Measured properties

[experimental] FeNi3 (cP4, Pm-3m, 4 atoms per cell): cell volume V = 44.74 Å³
[experimental] Pb2SnO4 (tetragonal description, ambient phase, P42/mbc, Z = 4, single crystal, single-crystal X-ray diffraction): cell volume V = 479.6 Å³
[experimental] PrAu2Si2 (I4/mmm, Z = 2, 1.5 K, neutron powder diffraction): cell volume V = 187.9 Å³
[experimental] Rb2Sn2O3 (R-3m, hexagonal axes, Z = 3, diffraction): cell volume V = 484.4 Å³
[experimental] VAg3O4 (C2/c, 32 atoms per cell, 100 K, diffraction): cell volume V = 466.4 Å³
[experimental] BaV2O6 (C222, 54 atoms per cell, synchrotron powder X-ray diffraction): cell volume V = 846.9 Å³
[experimental] TbCo2B2 (ThCr2Si2 type, I4/mmm, Z = 2): cell volume V = 120.7 Å³
[experimental] LuMnO3 (P63cm, Z = 6, diffraction): cell volume V = 361.1 Å³
[experimental] Sc (hcp, P63/mmc, 2 atoms per cell, 298 K): cell volume V = 49.91 Å³
[experimental] PbTiO3 (I4/m, Z = 8, 293 K, synchrotron powder diffraction): cell volume V = 586 Å³
[experimental] NiMnSb (F-43m, Z = 4, bulk): cell volume V = 205.7 Å³
[experimental] Sr (hcp, P63/mmc, 2 atoms per cell, 521 K): cell volume V = 114.1 Å³